Calculated properties

ErNb₃C₄ (No. 166) by anisotropic Eliashberg theory in r2SCAN → Tc (anisotropic Eliashberg, r2SCAN) 15.7 K
Mg3P2 (P-3m1) by r2SCAN, averaged at 300 K → mean hole effective mass mh* 0.43 m_0
Tl₄HgSe₃ (No. 72) by r2SCAN+rVV10 → modulus of rigidity 10 GPa, elastic modulus 27 GPa
Ra₂AcNbO₆ (No. 4) by HSE06 hybrid DFT → calculated energy gap 4.9 eV
TbScTa₂O₈ (No. 5) by DFT (PBEsol) (remark: 4f levels left out) → calculated minimum direct energy gap 3.92 eV
Rb3AuPb4 (P-4m2) by r2SCAN+rVV10 → net spin moment 0.0 Bohr magnetons per atom
cubic Rb₂TiF₆ by r2SCAN meta-GGA → V/N 18 Å³/atom
γ-TiAl (P4/mmm) by DFT-LDA (remark: doubtful: it includes the strain energy of another functional's geometry) → formation energy from the elements -0.4 eV/atom; vs experimental value: formation enthalpy = -72.7 kJ/mol
BeZnS₂ (No. 156) by DFT (PBEsol) → lattice parameter a 3.596 Å, lattice parameter c 5.959 Å, theoretical density 3.446 g/cm3, avg. NN distance rNN 2.156 Å, shortest Be–neighbor distance in the first coordination shell 2.090 Å, distance from beryllium to the furthest atom in its first coordination sphere 2.174 Å
ordered In₀.₅Al₀.₅P (No. 115), lattice fixed to that of GaAlP₂ by HSE06@PBE → calculated energy gap 2.1 eV; vs experimental value: In0.5Al0.5P (alloy, F-43m): smallest direct gap = 2.61 eV (film, 6e+17 carriers per cm³, p-type cladding layer in laser structure, photoreflectance)
ordered InP₀.₇₅Sb₀.₂₅ (No. 121) by DFT-LDA (remark: without LO-TO splitting) → highest Γ-point phonon frequency 327 1/cm
Lu₂PS (No. 141) by r2SCAN meta-GGA → ρ(300 K) 15 μΩ cm
W4CrSiB2 (I4/mcm) by r2SCAN meta-GGA → formation energy from the elements -0.3 eV/atom
MnAs₂ (No. 58) by r2SCAN meta-GGA → calculated energy gap 0.0 eV
Hf₂InC MAX phase by r2SCAN meta-GGA → modulus of rigidity 101 GPa, elastic modulus 244 GPa
PbHgF6 (R-3) by HSE06 hybrid DFT → calculated energy gap 3.1 eV
UWB₄ (No. 65) by r2SCAN meta-GGA → formation energy from the elements -0.5 eV/atom
CsHo₃Te₅ (No. 62) by r2SCAN+rVV10 → formation energy from the elements -1.7 eV/atom
PtSnS (No. 29) by HSE06 hybrid DFT → calculated energy gap 1.0 eV
SiS2-type BeBr₂ by rev-vdW-DF2 → formation energy from the elements -1.3 eV/atom; vs experimental value: formation enthalpy = -353.5 kJ/mol (298.15 K)
ordered Sc₀.₅In₀.₅N (No. 156) by HSE06 hybrid DFT → calculated energy gap 2.5 eV
K2NaFeF6 (Fm-3m) by r2SCAN+U → theoretical density 3.16 g/cm3, E_hull (compound itself excluded from the hull) -37 meV per atom
Zr₃P (No. 62) by PBEsol, quasi-harmonic to first order → average linear thermal expansion coefficient at room temperature (PBEsol) 7.3 10⁻⁶/K, average αL (PBEsol, 300–1000 K) 7.8 10⁻⁶/K, GGA-PBEsol mean Grüneisen coefficient at room temperature 1.38, PBEsol thermal pressure coefficient at room temperature 2.80 MPa/K
ThSi2-type YSi₂ by r2SCAN meta-GGA → V/N 19 Å³/atom; vs experimental value: YSi2 (P6/mmm): volume = 17.53 Å³/atom (diffraction)